Simulation summary

crystal  space group  system  theory  calculated VBM–CBM gap [eV]  expt.
Al$_4$P$_2$AsSb  Pmm2, no. 25  -  LDA  0.53  -
GdNiGe2  Cmcm  -  r²SCAN  0.00  -
Tl$_3$VSe$_4$  I$\bar{4}$3m, no. 217  start: r²SCAN  GW (G₀W₀@r2SCAN)  2.51  -
Al$_2$SiCN$_2$  Imm2, no. 44  -  HSE06  3.25  -
AgCuIBr  P63mc  -  r2SCAN+rVV10  1.14  -
Bi7Sb  R3m  -  HSE06  0.00  -
PbHgBr$_3$  C2/m, no. 12  -  HSE06  2.59  -
CsMnFeTe$_3$  Imm2, no. 44  -  r2SCAN+rVV10  0.48  -
zinc germanium dinitride  R$\bar{3}$m, no. 166  -  mBJ  2.25  ZnGeN2 (Pna21): band gap 3.2 eV (powder, diffuse reflectance at room temperature)
SiGe$_3$  P$\bar{6}$m2, no. 187  -  LDA  0.18  -
tungsten bronze K$_2$LaNb$_5$O$_{15}$  -  -  HSE06  3.33  -
tetragonal platinous sulfide  -  -  PBE  0.36  band gap 0.64 eV (thermal gap)
RaMo$_3$Se$_3$  P6$_3$/m, no. 176  -  r2SCAN+rVV10  0.00  -
BaPtC3  P-3m1  -  r²SCAN  0.00  -
FeAuSe$_2$  I$\bar{4}$2d, no. 122  -  HSE06  1.14  -
dilanthanum tricarbide  C2/m, no. 12  -  r2SCAN+rVV10  0.00  La2C3 (I-43d): band gap 0 eV (a metal, no gap)
Cs$_7$Ag$_3$Sn$_4$  P$\bar{4}$3m, no. 215  -  PBE  0.48  -
PbBrCl$_3$  P$\bar{1}$, no. 2  -  HSE06  3.16  -
AgHg2AuO4  P-1  -  vdW-DF3-opt2  0.73  -
In$_3$P$_2$As(11$\bar{2}$0) slab  P3m1, no. 156  4.2 Å thin film  r²SCAN  2.03  -
Na$_2$In$_2$GeSe$_6$  Cc, no. 9  -  DD-RSH-CAM with spin-orbit coupling  2.98  band gap 2.47 eV (monoclinic)
lithium tetrahydridoborate  Cc, no. 9  -  HSE06  7.88  -
zinc-blende aluminum monophosphide  F$\bar{4}$3m, no. 216  +2% [111] uniaxial strain  HSE06@PBE  2.25  unstrained AlP (F-43m): band gap 2.45 eV (300 K)
boron nitride  P6$_3$/mmc, no. 194  -  HSE06  5.62  band gap 5.9 eV (hexagonal, direct)
Li$_2$MgBr$_4$  I$\bar{4}$2m, no. 121  -  evGW0  7.87  -
BeAl$_2$TiO$_6$  P2$_1$, no. 4  -  HSE06  4.69  -
Hf$_3$ZrPt$_4$Ge$_4$  P$\bar{4}$3m, no. 215  -  r²SCAN  1.34  -
Pb$_3$O$_2$(CO$_3$)  Pnma, no. 62  -  HSE06  3.52  -
InGaN$_2$  P$\bar{4}$m2, no. 115  -  PBE0  1.98  In0.5Ga0.5N (alloy, wurtzite, P63mc): band gap 1.75 eV (film, 295 K, optical absorption)
CuNb3O8  P21/c  -  HSE06  1.76  band gap 1.3 eV (300 K)
Sn2ZrTiO6  P4mm  at 2 GPa  PBEsol  1.41  -
K$_2$CrO$_3$  Cmcm, no. 63  -  HSE06  3.14  -